## tetragonal PtCs2F4Cl2 in I4/mmm, No. 139, -2% uniaxial strain along [001]
r2SCAN+SOC results
mean atomic volume: 22.7 Å^3/atom

## orthorhombic ZnNiY2Si2 in Pmm2, No. 25, at 2.5 GPa
HSEsol results
mean atomic volume: 18.1 Å^3/atom

## tetragonal BeZnSe2 in P-4m2, No. 115
r2SCAN results
remark: signs depend on the cell's orientation
piezoelectric tensor component e15: 0.11 C m⁻²
piezoelectric tensor component e31: 0.09 C m⁻²

## monoclinic AgSr2Ge2 in C2/m, No. 12, neutral C interstitial (C_i), 30-atom cell, from the pure elements
PET-OMAD-S (machine-learned potential) results
defect formation energy: 1.77 eV

## trigonal InCaGe in P3m1, No. 156
BLYP results
density of electronic states g(E) within roughly 0.2 eV on either side of the Fermi level: 0.389 states/eV per atom
average Fermi velocity: 5.798 10⁵ m/s

## Im-3m Mo(110)/P4_2/nmc Zn3P2(001)
r2SCAN+rVV10 results
remark: this method failed a lab check: work of separation
work of separation: 2.98 J/m²

## tetragonal SnTi2Hf in P4/mmm, No. 123
r2SCAN results
Ti-projected spin moment magnitude from a calculation with spin-orbit coupling: 0.83 μ_B

## trigonal Ba3Si6O9N4 in P3, No. 143, at 300 K
r2SCAN results
ω at 50% κph accumulation (100 nm grains): 63 cm-1
ω at 90% κph accumulation (100 nm grains): 450 cm-1

## karrooite (MgTi2O5) in Cmcm
r2SCAN results
mean atomic volume: 11.3 Å^3/atom
experiment: volume 11.37 Å³/atom (diffraction)

## K3AgCd2F9 in P-3m1
r2SCAN results
per-atom electron population of the occupied F(2p) states: 5.8
DOS-weighted average of E − EF over occupied F 2p states: -3.57 eV

## tetragonal Cd2GeSiP4 in I-4, No. 82, Cd-site Sm (Sm_Cd), site 2c at 0 0.5 0.25, in the growth that favours it most
r2SCAN with HSE06 band edges results
charge-state +1 formation energy (EF at the VB maximum): 0.85 eV
charge-state 0 formation energy (EF at the VB maximum): 2.57 eV
charge-state -1 formation energy (EF at the VB maximum): 4.46 eV
charge-state -2 formation energy (EF at the VB maximum): 6.73 eV
charge-state -3 formation energy (EF at the VB maximum): 8.98 eV

## hexagonal Al3NiY3Ge2 in P-62m, No. 189, (10-10) face, 11.9 Å film
PBEsol results
density of electronic states g(E) within roughly 0.2 eV on either side of the Fermi level: 0.358 states/eV per atom

## orthorhombic Nb8Ta3SbO28F4 in Cmmm, No. 65
HSE06 results
mean atomic volume: 11.9 Å^3/atom

## tetragonal Ag2EuBaS2F2 in P4mm, No. 99
r2SCAN results
formation energy from the elements: -2.23 eV per atom

## monoclinic C10H4N4S4 in P2_1/c, No. 14
r2SCAN results
remark: doubtful
directionally averaged hole effective mass (harmonic mean): 1.140 m₀

## CaAgAs in P63mc, on the lattice of CaAgSb
r2SCAN results
remark: doubtful: the gap is so narrow that the bands may be crossed or inverted
theoretical band gap: 0.09 eV